Simulation summary

* TiH2 (P42/mnm): PBEsol (remark: doubtful: it relaxed to a cell whose proportions differ from the given one's by over 8%) DOS within ~0.2 eV of E_F 0.310 states/eV per atom, unscreened plasma energy averaged over polarisation directions 2.489 eV, ħω_p,ab 2.624 eV, c-axis Drude plasma frequency 2.196 eV, product of resistivity and electron mean free path, averaged over directions 24.37 10⁻¹⁶ Ω m², ab-plane ρ × λ 22.66 10⁻¹⁶ Ω m²
* Cu2Mn3O8 (R3m): r2SCAN+U mean atomic volume 10.6 Å³/atom; vs experimental value: Cu2Mn3O8 (C2/m): volume = 10.04 Å³/atom (diffraction)
* cubic zirconium vanadium fluoride ZrVF₆ (Fm3̄m), ion: F, by: vacancy: the learned potential PET-OMat (on structures that it relaxed and DFT didn't) fluorine vacancy migration energy E_m (machine-learning interatomic potential) 1.00 eV, 3D percolation barrier for fluorine vacancy hopping, computed with a machine-learning force field (MLFF) 1.00 eV
* RbNaO (P4/nmm): rev-vdW-DF2 density ρ 3.82 g/cm³, ΔE vs. competing phases -7 meV atom⁻¹
* trigonal calcium lead iodide CaPb₃I₈ (P3̄m1), two-dimensional crystal, thickness 1 layer: PBE+D3(BJ) energy of cleavage 0.20 J/m2
* hafnium zirconium sulfide HfZrS₄, two-dimensional crystal: HSE06 theoretical E_g (direct) 1.962 eV
* beta-Li₂Te₂O₅: r2SCAN net magnetic moment μ 0.00 Bohr magnetons per atom
* Sr2YNbO6 (P21/c): r2SCAN net magnetic moment μ 0.00 Bohr magnetons per atom
* Cu, +2% axial strain in the [111] direction: PBE ab-plane ρ × λ 6.779 10⁻¹⁶ Ω m², c-axis resistivity–mean free path product 6.844 10⁻¹⁶ Ω m², energy relative to the unstrained structure 3.067 meV atom⁻¹, axial stress under uniaxial loading (tensile positive) 3.581 GPa
* cubic gallium oxide Ga₂O₃ (Ia3̄), hydrogen-on-oxygen substitution, 1 of 24 replaced: PBE energy of substitution 4.67 eV
* orthorhombic strontium lead oxide Sr₂PbO₃ (Immm): r2SCAN+rVV10 ΔE_f -2.41 eV atom⁻¹
* tetragonal lead zinc titanium oxide Pb₂ZnTiO₅ (P4mm): vdW-DF-cx density ρ 8.04 g/cm³, ΔE vs. competing phases 118 meV atom⁻¹
* tetragonal GeSiC₂ (P4̄m2), +1% axial strain in the [001] direction: revPBE+D3(BJ) conduction-band effective mass 0.30 mₑ
* trigonal PtTeSe (P3m1): optB86b-vdW mean atomic volume 22.6 Å³/atom
* Si2B3O4N3 (Cm), no spin: r2SCAN theoretical band gap 4.66 eV
* rhombohedral lead zinc tungsten oxide Pb₂ZnWO₆ (R3): HSE06 theoretical minimum direct energy gap 3.97 eV
* monoclinic V₃O₅(OH) (Cm): r2SCAN+U+rVV10 largest site-resolved magnetic moment 1.40 μB, saturation magnetisation μ_0M_s 0.49 T, energy advantage of parallel spin alignment over the best alternative arrangement 3.9 meV per magnetic atom
* monoclinic tantalum niobium antimonide Ta₃Nb₂Sb₄ (Cm): PBE mean atomic volume 21.4 Å³/atom
* tetragonal cesium potassium manganese chloride Cs₂KMnCl₆ (I4/mmm): r2SCAN+U+rVV10 ΔE_f -1.93 eV atom⁻¹
* tetragonal copper vanadium nitride CuVN₂ (I4̄2d): HSE06 theoretical minimum direct energy gap 1.39 eV
* orthorhombic potassium thallium arsenide K₂TlAs₂ (Pnma), temperature: 300: Boltzmann equation in PET-MAD, on a structure that the potential relaxed and DFT didn't relative coherence contribution to the lattice thermal conductivity at 300 K (BTE, machine-learned potential) 32 %, MLIP-BTE ratio of four-phonon to total scattering for heat-conducting modes at T = 300 K 13 %, phonon MFP at 50% of cumulative κ_L at 300 K from the Boltzmann transport equation with an MLIP 10.3 nm
* alpha-PbO2-type SnO₂ (Pbcn), gap: HSE06, wavelength: 589, thickness: 500: an independent-particle absorption spectrum (r2SCAN, shifted to HSE06's gap) theoretical absorption onset relative to the band gap 0.14 eV, spread of the absorption onset energy E_onset between polarisations 0.47 eV, linear absorption coefficient at a wavelength of 589 nm 0.00 per μm, photovoltaic efficiency limit for an absorber thickness of 500 nm 2.3 %, real refractive index (589 nm) 2.00, birefringence value (Δn) at λ = 589 nm 0.032; vs experimental value: SnO2 (P42/mnm): refractive index = 2.1; SnO2 (cassiterite, P42/mnm): size of the birefringence = 0.096 (at 589 nm, mean value, natural mineral)
* monoclinic potassium scandium vanadium oxide KScV₃O₅ (P2/m): r2SCAN+U density ρ 4.60 g/cm³, ΔE vs. competing phases 28 meV atom⁻¹
* tetragonal strontium lead iron oxide SrPbFe₂O₅ (P4/mmm): r2SCAN density ρ 6.82 g/cm³, ΔE vs. competing phases 73 meV atom⁻¹, atomisation energy per atom 4.99 eV atom⁻¹
* orthorhombic sodium zinc phosphide NaZnP (Pnma): a calculation of effective masses (r2SCAN on HSE06+D3's structure, without spin-orbit coupling) effective hole mass m_h* along the direction of smallest mass 0.72 mₑ, m_h* along the heaviest direction 0.91 mₑ, separation ΔE between the top valence band and the next lower band at the hole band edge 0.02 eV, minimum interband spacing to the next-higher band over near-edge electron states 0.00 eV, minimum VB1–VB2 splitting over states near the VBM 0.00 eV, average effective mass of the heavier carrier (r2SCAN) 0.79 mₑ
* orthorhombic potassium titanium selenide K₄TiSe₄ (Pnma): r2SCAN+rVV10 with independent particles and HSE06's gap, at long wavelengths long-wavelength birefringence in the independent-particle approximation 0.017, independent-particle refractive index in the long-wavelength limit 2.04
* antiperovskite Ag₃SBr: r2SCAN+rVV10 density ρ 6.39 g/cm³, ΔE vs. competing phases 74 meV atom⁻¹, atomisation energy per atom 2.98 eV atom⁻¹
* cubic iridium boride Ir₂B (Fm3̄m): r2SCAN density ρ 17.61 g/cm³, atomisation energy per atom 6.76 eV atom⁻¹, D(E_F) 0.99 per eV per atom
* Heusler Co₂TiSn (Fm3̄m), double counting: fixed, kelvin: 600: PBEsol+DMFT at 600 K with a fixed double counting, paramagnetic charge gap of the paramagnetic DMFT solution 0.0 eV, correlation-induced mass enhancement calculated with DMFT 2.1, Sommerfeld constant per formula unit calculated within DMFT 26.3 mJ/(mol K²), largest long-lived local moment along one axis in paramagnetic DMFT 0.6 μB, largest DMFT instantaneous local moment m_inst along the spin quantisation axis 1.59 μB
* CsCl-type TiFe, with the lattice vectors of TiRe: r2SCAN (remark: doubtful) DOS within ~0.2 eV of E_F 0.824 states/eV per atom, average electron speed at the Fermi level 4.018 10⁵ m/s, spin polarisation of the electronic states near the Fermi level -33.44 %, maximum spin magnetic moment on a single atom 2.316 μB
* rock-salt ScAs (Fm-3m), -1% biaxial strain in the (001) plane: PBEsol mean atomic volume 19.5 Å³/atom; vs experimental value: unstrained ScAs (Fm-3m): volume = 20.39 Å³/atom (diffraction)
* trigonal MgGeN₂ (P3m1), -1.5% isotropic strain within the (0001) plane: r2SCAN theoretical band gap 0.74 eV; vs experimental value: MgGeN2 (Pna21): band gap = 4.28 eV (film, optical transmittance)